HSE06 predicts that V3Al (Cmmm) has a mean density of states in a window of roughly ±0.2 eV centred on EF of 0.803 states/eV per atom and a ⟨vF⟩ of 3.724 10⁵ m/s.
LDA predicts that SrLa2Se4 (Fd-3m) has a computed lowest direct band-gap energy E_dir of 2.256 eV.
r2SCAN gives Ca5Pd2In (I4/mcm) a principal EFG component Vzz at the Pd site of -6.92 ×10²¹ V/m², an asymmetry parameter η of the Pd EFG tensor of 0.01, a modulus of the palladium nuclear quadrupole coupling e²Qq/h of 110 MHz, a highest nuclear quadrupole resonance frequency of palladium of 33.1 MHz, a principal EFG component Vzz at the In site of 1.06 ×10²¹ V/m² and an asymmetry parameter η of the In EFG tensor of 0.00.
r2SCAN gives FeRh2Zn (P4/mmm) a real part of the dielectric function at 633 nm of -3.3 and an imaginary dielectric function ε2(633 nm) of 33.
PBEsol+SOC gives NbMnPd6 (P4/mmm) a net magnetic moment μ of 0.6 μB per atom.
r2SCAN predicts that LaAu6Al3 (P1) has a 400–700 nm absorption cross section per volume of a sphere in water in the small-particle limit of 17 μm²/μm³ and a 700–1350 nm absorption cross section per volume of a sphere in water in the small-particle limit of 4.1 μm²/μm³.
r2SCAN predicts that CsBaPO4 (P21/m) has a principal EFG component Vzz at the Cs site of 6.37 ×10²¹ V/m², an asymmetry parameter η of the Cs EFG tensor of 0.00, a modulus of the cesium nuclear quadrupole coupling e²Qq/h of 0.528 MHz, a highest nuclear quadrupole resonance frequency of cesium of 0.113 MHz, a principal EFG component Vzz at the Ba site of -4.76 ×10²¹ V/m² and an asymmetry parameter η of the Ba EFG tensor of 0.19.
HSE06 predicts that PtF4 (I41md) (remark: doubtful: two programs disagree under PBEsol) has an E_f of -1.3 eV atom⁻¹. When PtF4 (Fdd2) is measured, the formation enthalpy is -681.2 kJ/mol (at 298 K, by solution calorimetry).
r2SCAN gives HfZr3N4 (Pm-3m) a B0 of 269 GPa.
r²SCAN+rVV10 with HSE06 band edges predicts that Fd-3m Lu2Ti2O7(100) on Ibam Ba2ZnBi2(010) has a band offset VBM(Lu2Ti2O7) − VBM(Ba2ZnBi2) of -4.08 eV and a band offset CBM(Lu2Ti2O7) − CBM(Ba2ZnBi2) of 0.164 eV.
HSE06 predicts that a F_O center in a-Ti33.33O66.67 (remark: this method failed its lab check; a learned potential made the glass; the carrier often lies away from the defect) has a site-to-site spread (1σ) of the (0/-1) transition level above the valence band maximum of 0.16 eV and a site-to-site spread (1σ) of the (+1/-1) transition level above the valence band maximum of 0.10 eV.
r2SCAN predicts that V2CoB2 (P4/mbm) has an electronic DOS at the Fermi energy of 0.36 per eV per atom.